Calculated properties

We ran r2SCAN on tetragonal CuRhNb2 [P4/mmm] and found that its Nb 4d partial density of states at the Fermi level per eV per Nb atom is 0.91, its Rh 4d partial density of states at the Fermi level per eV per Rh atom is 0.52 and its Cu 3d partial density of states at the Fermi level per eV per Cu atom is 0.16.
When monoclinic PdIrZr2 [P21/m] is calculated with r2SCAN, the theoretical energy gap is 0.00 eV.
When trigonal NiSrTeO6 [P312] is calculated with r²SCAN+rVV10, the volume per atom is 13.0 A^3/atom.
In experiments on Ta2NiO6 (P42/mnm), the ordered moment is 1.6 μB (for Ni, 1.5 K, neutron powder diffraction). We ran r2SCAN on tetragonal Ta2NiO6 [P42/mnm] and found that its Ni spin magnetic moment ms is 1.66 Bohr magnetons.
We ran r²SCAN+U on monoclinic TiBO3 [C2/c] and found that its B quadrupolar coupling constant CQ (absolute value) is 2.75 MHz and its max. NQR freq. (B) is 1.38 MHz.
When Ru3Os on amorphous Al2O3 is calculated with r2SCAN (remark: a learned potential made the glass), the metal work function after separation from the dielectric is 4.53 eV and the unrelaxed Wad is 1.53 J m⁻².
We ran r²SCAN+rVV10 on rhombohedral Ir2La4Br [R-3m] and found that its dip position in the reflection spectrum is 510 nm and its dip reflectivity R_dip is 24 %.
We ran HSE06 on a learned potential's paths on Y migration by the vacancy mechanism in Y3ScO6 [Ia-3] (charge: 3, path: the easiest) and found that its migration energy for hops restricted to the diffusing species' own sites is 2.30 eV.
When orthorhombic TaTiN [Pnma] is calculated with r2SCAN, the stiffness coefficient c11 is 375 GPa, the stiffness coefficient c12 is 207 GPa, the stiffness coefficient c13 is 128 GPa, the stiffness coefficient c22 is 318 GPa, the stiffness coefficient c23 is 136 GPa and the stiffness coefficient c33 is 478 GPa.
When tetragonal Pt4Ni5Fe4 [I4/m] is calculated with r2SCAN, the average Bader volume of Fe is 9.9 Å^3, the average Bader volume of Ni is 11.3 Å^3 and the average Bader volume of Pt is 17.2 Å^3.
We ran HSE06 on the (11-20) surface plane of rhombohedral Sc2MgSe [R-3m] (9.0 Å slab) and found that its theoretical energy gap is 0.00 eV.
Measurements on Sm2O3 (cubic, Ia-3) find a band gap of 5.0 eV. When Sm2O3 [P-3m1] is calculated with r2SCAN (remark: 4f levels left out), the theoretical minimum direct energy gap is 4.85 eV.
When orthorhombic ScMgRbO3 [Cmcm] is calculated with r2SCAN, the closest Sc–O contact distance is 1.93 Å, the closest Mg–O contact distance is 1.98 Å and the closest Rb–O contact distance is 2.82 Å.
When orthorhombic Pt5Rh2Ni [Fmmm] is calculated with r2SCAN, the m(Ni) is 1.12 Bohr magnetons and the m(Rh) is 1.07 Bohr magnetons.
When tetragonal Sn2HgMgP4 [I-4] is calculated with r²SCAN with spin–orbit coupling, the spin-orbit split-off energy is 0.10 eV, the spin splitting of the valence band is 0.00 meV, the conduction-electron spin splitting is 0.00 meV and the k-linear conduction-band spin-splitting coefficient is 0.13 eV Å.
When monoclinic UHoSe4 [C2/m] is calculated with r²SCAN+rVV10 (remark: 4f levels left out), the energy above hull (E_hull) is 62 meV atom⁻¹, the mass density is 6.72 g/cm³ and the total magnetization excluding 4f moments is 0.00 μB per formula unit.